First-principles data

- LiCeO2 (P21/c): HSE06 calculated least direct gap 2.91 eV
- rock-salt AgBr (Fm-3m): r2SCAN calculated least direct gap 3.20 eV; vs lab value: AgBr (phase not stated): smallest direct gap 4.44 eV (4.2 K, exciton peak plus binding energy, optical absorption)
- Ba2MgZrS5 (#36): HSE06 calculated least direct gap 2.04 eV, calculated band gap with spin-orbit coupling 1.95 eV
- K2AgYCl6 (P21/c): HSE06 calculated least direct gap 5.43 eV, calculated band gap with spin-orbit coupling 5.17 eV
- Cu2O(AsO4) (#58): HSE06 calculated least direct gap 0.44 eV
- Ho3GaS6 (#36): HSE06 (remark: 4f levels left out) calculated least direct gap 3.04 eV; vs lab value: band gap 3.03 eV (powder, optical absorption edge)
- AgIrS2 (#160): HSE06 calculated least direct gap 1.78 eV, calculated band gap with spin-orbit coupling 1.59 eV, density 8.18 g/cm³, energy above competing phases 68 meV/atom
- SrMn(CO3)2 (#148): HSE06 calculated least direct gap 5.45 eV
- MnAl2Se3S (#1): HSE06 calculated least direct gap 3.51 eV
- wurtzite CdS (P63mc), on the r2SCAN+rVV10 structure: DD-r²SCANH with spin-orbit coupling calculated least direct gap 2.74 eV; vs lab value: band gap 2.42 eV (wurtzite, at Γ)
- Cs2Tl2CaCl6 (#12): HSE06 calculated least direct gap 4.90 eV, calculated band gap with spin-orbit coupling 4.56 eV, calculated least direct gap with spin-orbit coupling 4.63 eV
- CsNa3TiSe4 (#215): HSEsol calculated least direct gap 3.48 eV, calculated band gap with spin-orbit coupling 3.23 eV, density 2.82 g/cm³, energy above competing phases 11 meV/atom